Simulation summary

compound & symmetry & system & theory & remark & result & observed \\
\hline
Nb₃TeCl₇ & No. 156 & - & DFT-HSE06 & - & theoretical direct gap Eg^dir 1.58 eV & - \\
NbTa₂C₃ & No. 164 & - & DFT-r2SCAN & - & electronic DOS in a window of about ±0.2 eV centered on the Fermi energy 0.311 states/eV per atom; shear modulus (VRH average) 225.0 GPa; modulus of elasticity (Hill average) 549.9 GPa; elastic modulus C11 617.1 GPa; elastic modulus C12 168.6 GPa; elastic modulus C13 203.7 GPa & - \\
Rb₂Ge₂Si₂O₇ & No. 166 & - & r²SCAN+rVV10 & - & formation enthalpy -2.4 eV/atom & - \\
VNbCB & No. 156 & - & DFT-PBEsol & - & softest optical mode frequency at q = 0 (negative if unstable) 253.5 1/cm; ab-plane electron-phonon resistivity at 300 K 13.83 μΩ·cm; ρc (phonon-limited, 300 K) 11.31 μΩ·cm; electron-phonon coupling constant λ 0.496; electron mean free path at 300 K 6.660 nm & - \\
Hg2SnF6 & P-1 & - & rev-vdW-DF2 & - & net spin moment 0.0 μB/atom & - \\
B₂PSb & No. 160 & ε_[0001] = -1.5%, uniaxial & DFT-PBEsol & - & bulk elastic modulus 135 GPa & - \\
K₉Pb & No. 187 & - & DFT-r2SCAN & - & max. atomic moment 0.13 Bohr magnetons; saturation magnetic polarisation Js 0.01 T; absolute spin polarisation at the Fermi level 13 %; ferromagnetic stabilization energy relative to the lowest competing magnetic order 23 meV per magnetic atom & - \\
cubic perovskite KUO₃ & - & - & DFT-r2SCAN & - & crystallographic density Dx 6.77 g/cc; signed distance to the hull of all other phases (positive above) -71 meV per atom; cohesive energy (E_coh) 6.17 eV/atom & - \\
hcp Y & No. 194 & at a pressure of 1.5 GPa & DFT-PBEsol & - & ab-plane electron-phonon resistivity at 300 K 73.33 μΩ·cm; ρc (phonon-limited, 300 K) 34.46 μΩ·cm; electron-phonon coupling constant λ 0.788; electron mean free path at 300 K 1.987 nm & Y (P63/mmc) at ambient pressure: resistivity = 35.5 μΩ cm (along c, 295 K, handbook value); Y (α, P63/mmc) at ambient pressure: electron–phonon coupling constant = 0.3; Y (α, hcp, P63/mmc) at ambient pressure: resistivity = 72 μΩ cm (in the basal plane, 298 K) \\
SnClF & No. 129 & - & DFT-HSE06 & - & theoretical direct gap Eg^dir 3.93 eV & - \\
KTaO3 & Pm-3m & -1.2% biaxial strain in the (001) plane & DFT-PBEsol & - & softest optical mode frequency at q = 0 (negative if unstable) -85.55 1/cm & - \\
YRu2Si2 & I4/mmm & - & a learned potential, quasi-harmonic to first order, on a structure that the potential relaxed and DFT didn't & - & coefficient of linear thermal expansion parallel to c at 300 K (machine learning force field) 10.2 ×10⁻⁶ K⁻¹ & - \\
CrAlP2 & I-42d & - & DFT-PBE & - & net spin moment 0.8 μB/atom & - \\
InGa₂P₂As & No. 156 & - & DFT-PBEsol & - & orientationally averaged effective hole mass (harmonic average) 0.122 mₑ; shear modulus (VRH average) 41.03 GPa; modulus of elasticity (Hill average) 103.4 GPa; elastic modulus C11 132.2 GPa; elastic modulus C12 43.77 GPa & - \\
LaIn₂Sn & No. 123 & - & DFT-r2SCAN & - & net spin moment 0.0 μB/atom & - \\
NbW₂MoS₈ & No. 156 & -1.5% biaxial strain parallel to (0001), zero out-of-plane strain & r²SCAN+D3(BJ) & - & mean nearest-neighbour distance 2.408 Å; shortest W–X distance (X in the first shell) 2.402 Å; longest W–X distance (X = first-shell neighbor) 2.402 Å & - \\
NaNi₂VS₄ & No. 111 & - & DFT-r2SCAN & the magnetic order is undecided & net spin moment 0.0 μB/atom & - \\
Co₆Ga₂Se₇S₂ & No. 157 & - & DFT-r2SCAN & - & formation enthalpy -0.5 eV/atom & - \\
MnPd₃Be & No. 221 & - & DFT-r2SCAN & - & formation enthalpy -0.2 eV/atom & - \\
zinc blende CdTe & - & - & vdW-DF3-opt2 & - & formation enthalpy -0.4 eV/atom & formation enthalpy = -100 kJ/mol (zincblende) \\
CuTe₂Br & No. 14 & - & a calculation of effective masses (r²SCAN on HSE06+D3's structure, without spin-orbit coupling) & - & avg. mh* 1.53 mₑ; m*_DOS,e 1.19 mₑ; lightest principal electron mass 0.62 mₑ; maximum directional electron effective mass 2.20 mₑ; vertical energy gap from the conduction band edge to the next band up 0.83 eV; hole density-of-states effective mass 5.12 mₑ & - \\
SrYIr₄ & No. 216 & - & PBEsol with the coupling to phonons & - & electronic specific heat coefficient γ 39.43 mJ/(mol K²) & - \\
Ni₃In₂Ga & No. 191 & - & DFT-r2SCAN & - & r2SCAN square-wire resistivity ρ (w = 8 nm, T = 300 K) 7.9 μΩ·cm & - \\
Gd₃NCl₆ & No. 2 & - & r²SCAN+rVV10 & the magnetic order is undecided & max. atomic moment 6.87 Bohr magnetons; saturation magnetic polarisation Js 0.33 T; ferromagnetic stabilization energy relative to the lowest competing magnetic order -2 meV per magnetic atom & - \\
ThRh₂Si & No. 63 & - & DFT-r2SCAN & - & net spin moment 0.0 μB/atom & - \\
K₄BaTe₃ & No. 140 & - & DFT-PBE & - & net spin moment 0.0 μB/atom & - \\
KCuTi2Se4 & R-3m & - & r²SCAN+rVV10 & - & crystallographic density Dx 5.20 g/cc; signed distance to the hull of all other phases (positive above) 105 meV per atom; cohesive energy (E_coh) 4.35 eV/atom; DOS at EF 0.27 per eV per atom & - \\
LiSc₂C & No. 164 & - & DFT-r2SCAN & - & formation enthalpy -0.4 eV/atom & - \\
P2O2Se & I4/mmm & - & MACE-MPA-0 (machine-learned potential) & without LO-TO splitting & highest-frequency Γ mode without LO–TO splitting 400 1/cm & - \\
wurtzite InP & - & ε_[11̄00] = +0.8%, uniaxial & GFN1-xTB (tight binding) & - & softest optical mode frequency at q = 0 (negative if unstable) 46.32 1/cm & - \\
Ba₂SrTi₃O₉ & No. 156 & - & DFT-PBE & without LO-TO splitting & highest-frequency Γ mode without LO–TO splitting 757 1/cm & - \\
Hf₂ReRh & No. 225 & - & DFT-PBEsol & - & resistivity of a square wire of width 8 nm at 300 K 38.3 μΩ·cm & - \\